{"compound": "SnTaO3F", "space_group": "Cc", "method": "r²SCAN", "formation energy [eV/atom]": -2.7}
{"compound": "La3Lu", "space_group": "Imm2", "method": "GGA-PBEsol", "formation energy [eV/atom]": 0.0}
{"compound": "PtGa", "space_group": "P2_13", "method": "PET-OMAD-S (machine-learned potential)", "formation energy [eV/atom]": -0.7, "measured": "formation enthalpy = -114.6 kJ/mol (298 K, direct synthesis calorimetry)"}
{"compound": "AcN", "space_group": "P63mc", "method": "HSE", "formation energy [eV/atom]": -1.1}
{"compound": "ThSe2", "space_group": "Amm2", "method": "rev-vdW-DF2", "formation energy [eV/atom]": -1.8}
{"compound": "L12 ZnPt3", "method": "DFT-LDA", "formation energy [eV/atom]": -0.3}
{"compound": "La3Al", "space_group": "Cmcm", "method": "GGA-PBE", "formation energy [eV/atom]": -0.2}
{"compound": "LuOCl", "space_group": "R-3m", "method": "HSE06+D3", "formation energy [eV/atom]": -3.3, "measured": "formation enthalpy = -976.9 kJ/mol (powder, average of published experimental values)"}